Calculated properties

- C6H4CsNO3 [P21/c], S on O's site, site 4e at 0.3 0.07 0.97, in equilibrium with the phases into which the crystal would decompose: r2SCAN+rVV10 with HSE06 band edges formation energy with Fermi level at valence band top (charge 0) 0.83 eV, formation energy with Fermi level at valence band top (charge -1) 4.67 eV
- triclinic BaCo4InO7 [P1, #1]: r2SCAN+U volume 13.1 Å³ per atom
- tetragonal Ti5Al11 [P4mm, #99]: DFT (r2SCAN) interband ε2 (0.5 eV) 58, interband ε2 (0.75 eV) 40, interband ε2 (1 eV) 31, interband ε2 (1.25 eV) 28, interband ε2 (1.5 eV) 32, interband ε2 (2 eV) 24
- orthorhombic LuNiC2 [Amm2, #38]: DFT (r2SCAN) lattice constant a 3.471 Å, lattice constant b 4.458 Å, lattice constant c 5.929 Å; vs experiment: a = 3.451, b = 4.479, c = 5.986 Å (single crystal, 298 K, single-crystal XRD, on the paper's own axes)
- C16H16Au2Cl4CuN10 [C2/m]: r2SCAN+rVV10 energy above hull 392 meV/atom, cohesive energy 4.57 eV/atom, density 2.45 g/cm³, formation energy with spin-orbit coupling 0.035 eV/atom
- triclinic CsRbSi2H4 [P1, #1]: DFT (r2SCAN) density 2.271 g/cm³, mean distance to the nearest neighbour 1.902 Å, lattice constant a 5.548 Å, lattice constant b 6.297 Å, lattice constant c 6.595 Å, mean distance from Rb to its 5 nearest neighbours 3.027 Å
- InGa3Al4N8 [P3m1]: DFT-PBEsol volume 11.4 Å³ per atom
- tetragonal Zr4CoGe [P4/mcc, #124]: DFT (r2SCAN) log moment slope with log volume 1.94, hydrostatic bulk modulus 121 GPa
- HfZrO4 [Pc, #7], Al_{Hf}–Sr_{Hf} center, ordered alloy phase: hybrid DFT (HSE06) (remark: the host may rearrange around Al_Hf–Sr_Hf(0); shallow levels aren't counted) highest stable charge 0 e
- tetragonal K2ZnHfO4 [I-4, #82]: DFT (r2SCAN) energy above hull 55 meV/atom, cohesive energy 5.01 eV/atom, density 4.72 g/cm³, formation energy with spin-orbit coupling -2.395 eV/atom
- rhombohedral AgBiIn4S8 [R3m, #160]: DFT (r2SCAN) largest shear thickness coupling k2 0.6 %, largest clamped film e31f 0.15 C/m², largest harvesting figure 0.18 GPa
- cubic RaBe13 [Fm-3c, #226]: DFT (r2SCAN) magnetic moment 0.00 μB per atom